Simulation summary

Compound	Symmetry	Theory	Remark	Result	lab value
Zn2TeF8	C2/m	HSE06	-	calculated smallest direct gap 4.52 eV; calculated band gap in the presence of spin-orbit coupling 3.80 eV; calculated smallest direct gap including spin–orbit coupling (SOC) 4.45 eV	-
perovskite RbUO3	-	r2SCAN+U	-	calculated smallest direct gap 2.44 eV; calculated band gap in the presence of spin-orbit coupling 2.00 eV	-
urusovite (CuAlO(AsO4))	-	HSE06	-	calculated smallest direct gap 4.45 eV	-
PbHgI2	R3m	HSE06	-	calculated smallest direct gap 2.32 eV; calculated band gap in the presence of spin-orbit coupling 1.57 eV; calculated smallest direct gap including spin–orbit coupling (SOC) 1.57 eV	-
TbSb3S6	P2_1/m	HSE06	4f levels left out	calculated smallest direct gap 1.53 eV	-
C10H15LiO2S	P-1	HSE06	-	calculated smallest direct gap 4.98 eV; calculated band gap in the presence of spin-orbit coupling 4.98 eV	-
Ag3CrF6	R-3c	HSE06	-	calculated smallest direct gap 3.55 eV	-
Ba6MgF14	R-3	HSE06	-	calculated smallest direct gap 8.44 eV	-
RaFe2P2	I4/mmm	HSE06	-	calculated smallest direct gap 0.41 eV	-
CuMnGaS3	Cm	HSE06	-	calculated smallest direct gap 2.07 eV	-
titanium trichloride (TiCl3)	P-1	HSE06	-	calculated smallest direct gap 2.66 eV	-
CsRb4CuP2	P63/mmc	HSE06	-	calculated smallest direct gap 1.09 eV; calculated band gap in the presence of spin-orbit coupling 0.87 eV	-
K2HgSnS4	I-42m	HSE06	-	calculated smallest direct gap 2.96 eV; calculated band gap in the presence of spin-orbit coupling 2.94 eV	-
Li4Ca2MgSi2N6	C2/m	HSE06	-	calculated smallest direct gap 4.63 eV; calculated band gap in the presence of spin-orbit coupling 4.59 eV	-
AcGaHfO5	C2/c	r2SCAN	-	calculated smallest direct gap 4.56 eV; calculated band gap in the presence of spin-orbit coupling 4.51 eV	-
Tl2AgNp3O12	R-3m	HSE06	-	calculated smallest direct gap 2.28 eV; calculated band gap in the presence of spin-orbit coupling 1.98 eV; calculated smallest direct gap including spin–orbit coupling (SOC) 1.98 eV	-
NdZnAsO	P4/nmm	HSE06	4f levels left out	calculated smallest direct gap 1.64 eV	band gap = 1.9 eV (optical)
Au3SnP7	P2_1/m	HSE06	-	calculated smallest direct gap 0.77 eV	-
CsScPo2	P63/mmc	HSE06	-	calculated smallest direct gap 1.82 eV; calculated band gap in the presence of spin-orbit coupling 0.47 eV; calculated smallest direct gap including spin–orbit coupling (SOC) 0.93 eV	-
Li2SrZr2N4	R-3m	HSE06	-	calculated smallest direct gap 2.44 eV; ρ_calc 5.25 g/cm3; energy relative to competing phases 10 meV atom⁻¹	-
Mn2TiO5	Cmcm	r2SCAN+U	-	calculated smallest direct gap 1.47 eV	-
KLiHgS2	I-4m2	HSE06	-	calculated smallest direct gap 1.96 eV; calculated band gap in the presence of spin-orbit coupling 1.96 eV; calculated smallest direct gap including spin–orbit coupling (SOC) 1.96 eV	-
Ca2CoMnSi2O10	P-1	HSE06	-	calculated smallest direct gap 2.16 eV; ρ_calc 3.93 g/cm3; energy relative to competing phases 91 meV atom⁻¹	-
fluorite-type uranium dinitride	-	HSE06	-	calculated smallest direct gap 1.76 eV; calculated band gap in the presence of spin-orbit coupling 1.36 eV; calculated smallest direct gap including spin–orbit coupling (SOC) 1.67 eV	-
Ti2VO6	P4_2/mnm	r2SCAN+U	-	calculated smallest direct gap 1.33 eV	-
Li4IBrCl2	Pmn21	HSE06	-	calculated smallest direct gap 5.95 eV; calculated band gap in the presence of spin-orbit coupling 5.73 eV; calculated smallest direct gap including spin–orbit coupling (SOC) 5.73 eV	-
Fr2KVF6	R-3m	HSE06	-	calculated smallest direct gap 3.71 eV; calculated band gap in the presence of spin-orbit coupling 3.69 eV	-
BaLa2Ta2N6	I4/mmm	HSE06	-	calculated smallest direct gap 0.49 eV; calculated band gap in the presence of spin-orbit coupling 0.48 eV; calculated smallest direct gap including spin–orbit coupling (SOC) 0.48 eV	-
Ag2Cr2SbS6	C2/m	r2SCAN	-	calculated smallest direct gap 0.69 eV; calculated band gap in the presence of spin-orbit coupling 0.57 eV	-
Rb2LiAlP2	Ibam	HSE06	-	calculated smallest direct gap 2.86 eV; calculated band gap in the presence of spin-orbit coupling 2.62 eV	-
Ac3Cu2RuO9	C2/m	HSE06	-	calculated smallest direct gap 0.51 eV	-
CsRb2AgS2	Pnnm	HSE06	-	calculated smallest direct gap 3.48 eV; calculated band gap in the presence of spin-orbit coupling 3.29 eV	-